PBEsol gives NbSiC in P4/nmm a volume of 11.7 Å³/atom.

r²SCAN predicts that Tc<sub>2</sub>LaKO<sub>6</sub> in P6<sub>3</sub>/mmc has a volume of 12.6 Å³/atom.

LAK gives Mg2ZnP2 in P3m1 a volume of 18.5 Å³/atom.

PET-OMAD-S+D3(BJ) (machine-learned potential) gives In<sub>2</sub>SrP<sub>2</sub> in P6<sub>3</sub>/mmc a volume of 24.7 Å³/atom. Measurements on In2SrP2 (P63/mmc) find a volume of 25.86 Å³/atom (90 K, diffraction).